{"formula": "Nd(OH)3 (Y(OH)3 type, P63/m, Z = 2)", "source": "experimental", "unit-cell volume [Å³]": 133.5}
{"formula": "CaCuSiH2O5 (P21/c, Z = 4, diffraction)", "source": "experimental", "unit-cell volume [Å³]": 422.6}
{"formula": "AgSbSe2F6 (C2/c, 120 atoms per cell, 173 K, diffraction)", "source": "experimental", "unit-cell volume [Å³]": 2196}
{"formula": "PrTl3 (Pm-3m, Z = 1, diffraction)", "source": "experimental", "unit-cell volume [Å³]": 107.3}
{"formula": "Po (α simple cubic, Pm-3m, 1 atom)", "source": "experimental", "unit-cell volume [Å³]": 37.9}
{"formula": "Rb2NiF6 (cubic, Fm-3m, 36 atoms per cell)", "source": "experimental", "unit-cell volume [Å³]": 601.2}
{"formula": "FeBiSbS4 (Pnma, Z = 4, diffraction)", "source": "experimental", "unit-cell volume [Å³]": 607.7}
{"formula": "BaVS3 (hexagonal, P63/mmc, Z = 2, 298 K)", "source": "experimental", "unit-cell volume [Å³]": 219.4}
{"formula": "CaNi2Zn3 (P6/mmm, 18 atoms per cell, single crystal, 298 K, single-crystal X-ray diffraction)", "source": "experimental", "unit-cell volume [Å³]": 284.1}
{"formula": "ThMn2Ge2 (ThCr2Si2 type, I4/mmm, 10 atoms per cell, powder, X-ray diffraction)", "source": "experimental", "unit-cell volume [Å³]": 182.5}
{"formula": "GdAl2Ge2 (P-3m1, 5 atoms per cell, polycrystal, X-ray powder diffraction)", "source": "experimental", "unit-cell volume [Å³]": 104.4}
{"formula": "H9C5NO4 (Ibam, Z = 8, 295 K, diffraction)", "source": "experimental", "unit-cell volume [Å³]": 1435}